## fluorite CdF2 [Fm-3m]
DFT-PBEsol results
lowest optical phonon frequency at Γ (imaginary shown as negative): 217.9 cm⁻¹
standard entropy at 298.15 K: 84.24 J/(mol K)
experimental value: standard entropy 77.4 J/(mol K) (single crystal, 298 K)

## Ni2CaP2 [I4/mmm]
DFT-PBEsol results
lowest optical phonon frequency at Γ (imaginary shown as negative): 141.4 cm⁻¹
average linear thermal expansion coefficient at 300 K: 12.81 10⁻⁶/K
thermodynamic Grüneisen parameter γth at 300 K: 1.864
Cp at 300 K: 115.25 J/(mol K)
standard entropy at 298.15 K: 129.40 J/(mol K)

## ScPd2Ga [Fm-3m]
DFT-PBEsol results
lowest optical phonon frequency at Γ (imaginary shown as negative): 97.90 cm⁻¹
average linear thermal expansion coefficient at 300 K: 14.95 10⁻⁶/K
thermodynamic Grüneisen parameter γth at 300 K: 2.543
Cp at 300 K: 100.20 J/(mol K)
standard entropy at 298.15 K: 155.80 J/(mol K)

## AlTi [P-3m1]
DFT-PBEsol results
lowest optical phonon frequency at Γ (imaginary shown as negative): 123.2 cm⁻¹
average linear thermal expansion coefficient at 300 K: 10.44 10⁻⁶/K
linear thermal expansion coefficient perpendicular to the c axis at 300 K: 8.829 10⁻⁶/K
linear thermal expansion coefficient parallel to the c axis at 300 K: 13.67 10⁻⁶/K
thermodynamic Grüneisen parameter γth at 300 K: 1.428
Cp at 300 K: 47.28 J/(mol K)
experimental value: AlTi (L1_0, P4/mmm): linear thermal expansion coefficient 11 10⁻⁶/K; AlTi (P4/mmm): linear thermal expansion coefficient 11.43 10⁻⁶/K (293 to 1343 K), heat capacity 48.6 J/(mol K)

## NaHF2 [R-3m]
DFT-PBEsol results
lowest optical phonon frequency at Γ (imaginary shown as negative): 154.8 cm⁻¹
average linear thermal expansion coefficient at 300 K: 29.40 10⁻⁶/K
linear thermal expansion coefficient perpendicular to the c axis at 300 K: 41.84 10⁻⁶/K
linear thermal expansion coefficient parallel to the c axis at 300 K: 4.511 10⁻⁶/K
thermodynamic Grüneisen parameter γth at 300 K: 1.169
Cp at 300 K: 70.56 J/(mol K)
experimental value: heat capacity 75 J/(mol K) (298 K)

## Ga2PSb [I-42d]
PET-OMAD-S (machine-learned potential) results
lowest optical phonon frequency at Γ (imaginary shown as negative): 68.22 cm⁻¹
average linear thermal expansion coefficient at 300 K: 5.742 10⁻⁶/K
thermodynamic Grüneisen parameter γth at 300 K: 0.679
Cp at 300 K: 92.04 J/(mol K)
standard entropy at 298.15 K: 131.56 J/(mol K)

## Cu2ScSi2 [I4/mmm]
DFT-PBEsol results
lowest optical phonon frequency at Γ (imaginary shown as negative): 139.7 cm⁻¹
average linear thermal expansion coefficient at 300 K: 11.25 10⁻⁶/K
thermodynamic Grüneisen parameter γth at 300 K: 1.730
Cp at 300 K: 113.15 J/(mol K)
standard entropy at 298.15 K: 132.40 J/(mol K)

## β-Li3Sb
DFT-PBEsol results
lowest optical phonon frequency at Γ (imaginary shown as negative): 178.6 cm⁻¹
average linear thermal expansion coefficient at 300 K: 32.09 10⁻⁶/K
thermodynamic Grüneisen parameter γth at 300 K: 1.535
Cp at 300 K: 91.52 J/(mol K)
standard entropy at 298.15 K: 107.88 J/(mol K)

## TiAl3-type Pd3Tl
PET-OMAD-S (machine-learned potential) results
lowest optical phonon frequency at Γ (imaginary shown as negative): 108.0 cm⁻¹
average linear thermal expansion coefficient at 300 K: 12.84 10⁻⁶/K
thermodynamic Grüneisen parameter γth at 300 K: 2.384
Cp at 300 K: 99.36 J/(mol K)
standard entropy at 298.15 K: 161.24 J/(mol K)

## half-Heusler SnNiZr
DFT-PBEsol results
lowest optical phonon frequency at Γ (imaginary shown as negative): 198.9 cm⁻¹
average linear thermal expansion coefficient at 300 K: 8.034 10⁻⁶/K
thermodynamic Grüneisen parameter γth at 300 K: 1.558
Cp at 300 K: 70.98 J/(mol K)
standard entropy at 298.15 K: 93.15 J/(mol K)
experimental value: linear thermal expansion coefficient 12.1 10⁻⁶/K (313 to 963 K, dilatometry)

## Ni2B [I4/mcm]
PET-OMAD-S (machine-learned potential) results
lowest optical phonon frequency at Γ (imaginary shown as negative): 150.6 cm⁻¹
average linear thermal expansion coefficient at 300 K: 10.11 10⁻⁶/K
thermodynamic Grüneisen parameter γth at 300 K: 1.989
Cp at 300 K: 63.00 J/(mol K)
standard entropy at 298.15 K: 62.28 J/(mol K)
experimental value: heat capacity 63.6 J/(mol K) (298 K), standard entropy 66.3 J/(mol K) (tetragonal, 298 K)

## Nb2CAs MAX phase [P63/mmc]
PET-OMAD-S (machine-learned potential) results
lowest optical phonon frequency at Γ (imaginary shown as negative): 107.8 cm⁻¹
average linear thermal expansion coefficient at 300 K: 5.112 10⁻⁶/K
thermodynamic Grüneisen parameter γth at 300 K: 1.274
Cp at 300 K: 83.56 J/(mol K)
standard entropy at 298.15 K: 91.28 J/(mol K)
experimental value: linear thermal expansion coefficient 7.3 10⁻⁶/K (polycrystal, 298 to 1473 K, dilatometry)

## cubic Li2S
DFT-PBE results
lowest optical phonon frequency at Γ (imaginary shown as negative): 317.9 cm⁻¹
average linear thermal expansion coefficient at 300 K: 23.55 10⁻⁶/K
thermodynamic Grüneisen parameter γth at 300 K: 1.284
Cp at 300 K: 64.89 J/(mol K)
standard entropy at 298.15 K: 61.05 J/(mol K)
experimental value: standard entropy 61 J/(mol K) (298 K)

## Ca2Bi [I4/mmm]
PET-OMAD-S (machine-learned potential) results
lowest optical phonon frequency at Γ (imaginary shown as negative): 52.46 cm⁻¹
average linear thermal expansion coefficient at 300 K: 18.65 10⁻⁶/K
linear thermal expansion coefficient perpendicular to the c axis at 300 K: 22.45 10⁻⁶/K
linear thermal expansion coefficient parallel to the c axis at 300 K: 11.05 10⁻⁶/K
thermodynamic Grüneisen parameter γth at 300 K: 1.416
Cp at 300 K: 74.28 J/(mol K)

## wurtzite MgTe [P63mc]
DFT-PBEsol results
lowest optical phonon frequency at Γ (imaginary shown as negative): 36.28 cm⁻¹
average linear thermal expansion coefficient at 300 K: 3.142 10⁻⁶/K
linear thermal expansion coefficient perpendicular to the c axis at 300 K: 4.345 10⁻⁶/K
linear thermal expansion coefficient parallel to the c axis at 300 K: 0.735 10⁻⁶/K
thermodynamic Grüneisen parameter γth at 300 K: 0.293
Cp at 300 K: 47.02 J/(mol K)

## Be [P63/mmc]
DFT-PBEsol results
lowest optical phonon frequency at Γ (imaginary shown as negative): 471.0 cm⁻¹
average linear thermal expansion coefficient at 300 K: 10.07 10⁻⁶/K
linear thermal expansion coefficient perpendicular to the c axis at 300 K: 11.39 10⁻⁶/K
linear thermal expansion coefficient parallel to the c axis at 300 K: 7.437 10⁻⁶/K
thermodynamic Grüneisen parameter γth at 300 K: 1.137
Cp at 300 K: 15.71 J/(mol K)
experimental value: linear thermal expansion coefficient 11 10⁻⁶/K (α, hcp, polycrystal, 298 K, mean for random texture), linear thermal expansion coefficient 12.4 10⁻⁶/K (in the basal plane, 300 K), linear thermal expansion coefficient 11 10⁻⁶/K (along c, 291 to 593 K, X-ray diffraction), Grüneisen parameter 1.16, heat capacity 16.45 J/(mol K) (hexagonal, 298 K)

## Li2O [Fm-3m], under 10 GPa pressure
DFT-PBEsol results
lowest optical phonon frequency at Γ (imaginary shown as negative): 535.7 cm⁻¹
average linear thermal expansion coefficient at 300 K: 11.89 10⁻⁶/K
thermodynamic Grüneisen parameter γth at 300 K: 1.197
Cp at 300 K: 48.42 J/(mol K)
standard entropy at 298.15 K: 30.21 J/(mol K)
experimental value: Li2O (Fm-3m) at ambient pressure: linear thermal expansion coefficient 33.6 10⁻⁶/K (298 to 1273 K), heat capacity 54.1 J/(mol K) (298 K); Li2O (cubic, Fm-3m) at ambient pressure: standard entropy 37.6 J/(mol K) (298.15 K)

## In2PtLi [Fm-3m]
DFT-PBEsol results
lowest optical phonon frequency at Γ (imaginary shown as negative): 112.9 cm⁻¹
average linear thermal expansion coefficient at 300 K: 16.22 10⁻⁶/K
thermodynamic Grüneisen parameter γth at 300 K: 2.126
Cp at 300 K: 97.48 J/(mol K)
standard entropy at 298.15 K: 154.12 J/(mol K)

## IrRu [P-6m2]
PET-OMAD-S (machine-learned potential) results
lowest optical phonon frequency at Γ (imaginary shown as negative): 181.1 cm⁻¹
average linear thermal expansion coefficient at 300 K: 6.567 10⁻⁶/K
linear thermal expansion coefficient perpendicular to the c axis at 300 K: 5.473 10⁻⁶/K
linear thermal expansion coefficient parallel to the c axis at 300 K: 8.755 10⁻⁶/K
thermodynamic Grüneisen parameter γth at 300 K: 2.442
Cp at 300 K: 47.44 J/(mol K)

## Ga2NAs [P-4m2]
PET-OMAD-S (machine-learned potential) results
lowest optical phonon frequency at Γ (imaginary shown as negative): 109.3 cm⁻¹
average linear thermal expansion coefficient at 300 K: 9.437 10⁻⁶/K
linear thermal expansion coefficient perpendicular to the c axis at 300 K: -5.610 10⁻⁶/K
linear thermal expansion coefficient parallel to the c axis at 300 K: 39.53 10⁻⁶/K
thermodynamic Grüneisen parameter γth at 300 K: 1.355
Cp at 300 K: 87.00 J/(mol K)

## CrCaO4 [I41/amd]
PET-OMAD-S (machine-learned potential) results
lowest optical phonon frequency at Γ (imaginary shown as negative): 56.46 cm⁻¹
average linear thermal expansion coefficient at 300 K: 8.989 10⁻⁶/K
linear thermal expansion coefficient perpendicular to the c axis at 300 K: 5.065 10⁻⁶/K
linear thermal expansion coefficient parallel to the c axis at 300 K: 16.84 10⁻⁶/K
thermodynamic Grüneisen parameter γth at 300 K: 0.874
Cp at 300 K: 111.48 J/(mol K)
experimental value: linear thermal expansion coefficient 20.6 10⁻⁶/K (powder, along c, 298 to 848 K, variable-temperature X-ray diffraction)

## CaAl2Si2-type Cd2BaAs2 [P-3m1]
PET-OMAD-S (machine-learned potential) results
lowest optical phonon frequency at Γ (imaginary shown as negative): 56.10 cm⁻¹
average linear thermal expansion coefficient at 300 K: 17.89 10⁻⁶/K
linear thermal expansion coefficient perpendicular to the c axis at 300 K: 13.00 10⁻⁶/K
linear thermal expansion coefficient parallel to the c axis at 300 K: 27.66 10⁻⁶/K
thermodynamic Grüneisen parameter γth at 300 K: 1.674
Cp at 300 K: 124.75 J/(mol K)

## NbN [I41md]
PET-OMAD-S (machine-learned potential) results
lowest optical phonon frequency at Γ (imaginary shown as negative): 187.8 cm⁻¹
average linear thermal expansion coefficient at 300 K: 5.416 10⁻⁶/K
linear thermal expansion coefficient perpendicular to the c axis at 300 K: 8.073 10⁻⁶/K
linear thermal expansion coefficient parallel to the c axis at 300 K: 0.103 10⁻⁶/K
thermodynamic Grüneisen parameter γth at 300 K: 1.618
Cp at 300 K: 38.26 J/(mol K)
experimental value: NbN (cubic, Fm-3m): linear thermal expansion coefficient 10.1 10⁻⁶/K (293 to 1273 K); NbN (fcc, Fm-3m): linear thermal expansion coefficient 10.1 10⁻⁶/K; NbN (phase not stated): heat capacity 38.99 J/(mol K) (298.15 K)

## GaNi2Hf [Fm-3m]
PET-OMAD-S (machine-learned potential) results
lowest optical phonon frequency at Γ (imaginary shown as negative): 118.5 cm⁻¹
average linear thermal expansion coefficient at 300 K: 14.08 10⁻⁶/K
thermodynamic Grüneisen parameter γth at 300 K: 2.331
Cp at 300 K: 98.48 J/(mol K)
standard entropy at 298.15 K: 150.32 J/(mol K)

## Na2Te [Fm-3m]
DFT-PBEsol results
lowest optical phonon frequency at Γ (imaginary shown as negative): 137.5 cm⁻¹
average linear thermal expansion coefficient at 300 K: 26.82 10⁻⁶/K
thermodynamic Grüneisen parameter γth at 300 K: 1.288
Cp at 300 K: 74.85 J/(mol K)
standard entropy at 298.15 K: 124.83 J/(mol K)
experimental value: heat capacity 77.3 J/(mol K) (C1 type, 298.15 K)

## scheelite-type WPbO4
PET-OMAD-S (machine-learned potential) results
lowest optical phonon frequency at Γ (imaginary shown as negative): 48.96 cm⁻¹
average linear thermal expansion coefficient at 300 K: 15.28 10⁻⁶/K
thermodynamic Grüneisen parameter γth at 300 K: 1.431
Cp at 300 K: 121.08 J/(mol K)
standard entropy at 298.15 K: 168.90 J/(mol K)
experimental value: linear thermal expansion coefficient 29.5 10⁻⁶/K (single crystal, along c, 298 to 1173 K), heat capacity 119.64 J/(mol K) (298 K), standard entropy 168 J/(mol K) (298 K)

## InCu2Zr [Fm-3m]
DFT-PBEsol results
lowest optical phonon frequency at Γ (imaginary shown as negative): 135.3 cm⁻¹
average linear thermal expansion coefficient at 300 K: 12.16 10⁻⁶/K
thermodynamic Grüneisen parameter γth at 300 K: 1.932
Cp at 300 K: 98.76 J/(mol K)
standard entropy at 298.15 K: 149.52 J/(mol K)

## Rb2PtC2 [P-3m1]
PET-OMAD-S (machine-learned potential) results
lowest optical phonon frequency at Γ (imaginary shown as negative): 35.28 cm⁻¹
average linear thermal expansion coefficient at 300 K: 21.77 10⁻⁶/K
linear thermal expansion coefficient perpendicular to the c axis at 300 K: 35.18 10⁻⁶/K
linear thermal expansion coefficient parallel to the c axis at 300 K: -5.037 10⁻⁶/K
thermodynamic Grüneisen parameter γth at 300 K: 1.355
Cp at 300 K: 107.35 J/(mol K)

## In2NP [P-4m2]
DFT-PBEsol results
lowest optical phonon frequency at Γ (imaginary shown as negative): 85.26 cm⁻¹
average linear thermal expansion coefficient at 300 K: 4.609 10⁻⁶/K
thermodynamic Grüneisen parameter γth at 300 K: 0.705
Cp at 300 K: 86.48 J/(mol K)
standard entropy at 298.15 K: 114.24 J/(mol K)

## full-Heusler NbFe2Al [Fm-3m]
DFT-PBEsol results
lowest optical phonon frequency at Γ (imaginary shown as negative): 235.5 cm⁻¹
average linear thermal expansion coefficient at 300 K: 6.649 10⁻⁶/K
thermodynamic Grüneisen parameter γth at 300 K: 1.577
Cp at 300 K: 88.36 J/(mol K)
standard entropy at 298.15 K: 89.60 J/(mol K)

## AlB2-type ScB2 [P6/mmm], at 20 GPa
PET-OMAD-S (machine-learned potential) results
lowest optical phonon frequency at Γ (imaginary shown as negative): 481.0 cm⁻¹
average linear thermal expansion coefficient at 300 K: 5.160 10⁻⁶/K
linear thermal expansion coefficient perpendicular to the c axis at 300 K: 3.312 10⁻⁶/K
linear thermal expansion coefficient parallel to the c axis at 300 K: 8.857 10⁻⁶/K
thermodynamic Grüneisen parameter γth at 300 K: 1.432
Cp at 300 K: 44.88 J/(mol K)
experimental value: ScB2 (P6/mmm) at ambient pressure: linear thermal expansion coefficient 7.1 10⁻⁶/K (293 to 873 K, average over directions), linear thermal expansion coefficient 4.9 10⁻⁶/K (along c, 303 to 1373 K)

## Co2RhTa [P4/mmm]
DFT-PBEsol results
lowest optical phonon frequency at Γ (imaginary shown as negative): 139.1 cm⁻¹
average linear thermal expansion coefficient at 300 K: 7.694 10⁻⁶/K
thermodynamic Grüneisen parameter γth at 300 K: 2.030
Cp at 300 K: 96.64 J/(mol K)
standard entropy at 298.15 K: 119.72 J/(mol K)